First-principles data

VW4Mo3 (Immm) by r2SCAN => ρλ along the worst axis 10.2 ×10⁻¹⁶ Ω m²
Fe5Pd6Au (Immm, #71) by r2SCAN => ρλ along the worst axis 14.7 ×10⁻¹⁶ Ω m², transport spin polarization 77 %
Ba2LaTaO6 (P21/c, #14) by r2SCAN (remark: without LO-TO splitting) => top zone-centre optical mode 783 cm⁻¹
Pt2Ge on 3C-SiC(110) by r2SCAN with HSE06 band edges (remark: this method failed its lab check) => electron barrier height 0.58 eV, hole barrier height 1.65 eV
Ca4CrV3O12 (P-1, #2) by r2SCAN => enthalpy of formation -2.97 eV per atom
Rb2CuPuBr6 (C2/m, #12) by r2SCAN+rVV10 => c-axis hole effective mass 6.7 m0
L21 UNi2In by r2SCAN => wavelength of the dip in reflectivity 610 nm, reflectance R(λ_dip) 51 %
MgAs2 (I4122, #98), under 4 GPa pressure by mBEEF => calculated Eg 1.50 eV
Rh2Ni3 (Immm), -1.5% biaxial strain in the (100) plane by SevenNet-l3i5 (machine-learned potential) => energy difference ΔE with respect to the unstrained lattice 6.179 meV atom⁻¹, average in-plane stress (tensile positive) -5.247 GPa
stannite Cu2CdSiTe4, Li-for-Cd substitution by HSE06 => (0/−) level relative to the valence band maximum 0.04 eV, (0/−) level's depth below the conduction band minimum 1.25 eV
YNiCu11 (C2/m) by r2SCAN => enthalpy of formation -0.08 eV per atom
ScZrGe2 (Amm2, #38) by r2SCAN => Im ε_inter at ħω = 0.5 eV 29, Im ε_inter at ħω = 0.75 eV 25, Im ε_inter at ħω = 1 eV 24, Im ε_inter at ħω = 1.25 eV 25, Im ε_inter at ħω = 1.5 eV 20, Im ε_inter at ħω = 2 eV 18
CaGa2Te4 (I-4) by r2SCAN+rVV10 (remark: has imaginary modes) => largest imaginary phonon frequency -27 cm⁻¹, max. phonon frequency 238 cm⁻¹, highest LO phonon frequency at Γ 238 cm⁻¹
C8H8Br2 (P21/c, #14) by r2SCAN+rVV10 (remark: without LO-TO splitting) => top zone-centre optical mode 3174 cm⁻¹
Mg5S3Se2 (Cm, #8), (001) plane strained biaxially by +2.4%, remaining dimensions unchanged by LDA => energy difference ΔE with respect to the unstrained lattice 10.01 meV atom⁻¹, average in-plane stress (tensile positive) 2.781 GPa
Ca2TiIrO6 (P21/c) by r2SCAN => crystal density 6.12 g/cm³
SnAs3 (Pnnm, #58) by HSE06 => calculated smallest valence-to-conduction band separation at the same k-point 0.87 eV
Co2Pd5Pt4 (P2/m, #10) by r2SCAN => plasma energy 4.44 eV, root-mean-square Fermi velocity 3.45 ×10⁵ m/s, figure of merit ρ0λ 10.6 ×10⁻¹⁶ Ω m², smallest principal plasma frequency 3.38 eV, maximum plasma frequency 5.88 eV, ρ × λ (best axis) 6.27 ×10⁻¹⁶ Ω m²
Sr3Cu3(PO4)4 (C2/c, #15) by r2SCAN+U => enthalpy of formation -2.53 eV per atom
MgCdS2 (R3m, #160), (0001) biaxial strain, ε = -0.75% by PBEsol+D3(BJ) => calculated Eg 2.05 eV
TiSi2-type TiGe2, (001) biaxial strain, ε = +1% by r2SCAN+SOC => volume 16.1 Å³/atom; vs lab value: unstrained TiGe2 (Fddd): volume = 15.97 Å³/atom (diffraction)
Ba4Mn3TiO12 (R-3m), (01-12) surface by r2SCAN => H adsorption energy at an anion site -1.26 eV
post-titanite CaGe2O5 by r2SCAN => per-atom electron population of the occupied Ge(4s) states 0.6, mean energy of the filled germanium 4s states measured from the valence band edge -7.31 eV, per-atom electron population of the occupied Ge(4p) states 1.0, mean energy of the filled germanium 4p states measured from the valence band edge -4.16 eV, per-atom electron population of the occupied O(2p) states 5.1, mean energy of the filled oxygen 2p states measured from the valence band edge -2.14 eV
Ag2In2SeS3 (C2, #5), XPS Ag 3d5/2 signal by HSE06 => binding energy with respect to the top of the valence band 364.91 eV
Y2MnIr3Ge4 (P-4m2, #115) by r2SCAN => ρλ along the worst axis 47.7 ×10⁻¹⁶ Ω m²
Na6TlCl8 (Fm-3m, #225) by r2SCAN+rVV10 => ΔE to next VB (same spin) 2.07 eV
MgCr3(SO4)6 (R3, #146) by r2SCAN => net magnetization 0.24 μB per atom
TaNi2 (Cmmm, #65) by RPA@r2SCAN => enthalpy of formation -0.10 eV per atom
C4H5N3O5 (Cmc21, #36) by r2SCAN+rVV10 => c-axis hole effective mass 1.9 m0, hole mass along the b-axis 4.6 m0
CuSnF6 (P-1, #2), -3% axial strain in the [010] direction by r2SCAN+rVV10 => volume 12.3 Å³/atom; vs lab value: unstrained CuSnF6 (P-1): volume = 13.44 Å³/atom (diffraction)
Hf3NbRu2 (P4/mmm, #123) by r2SCAN => enthalpy of formation -0.54 eV per atom
PbSn5Br12 (C2/m) by r2SCAN+rVV10 => enthalpy of formation -0.82 eV per atom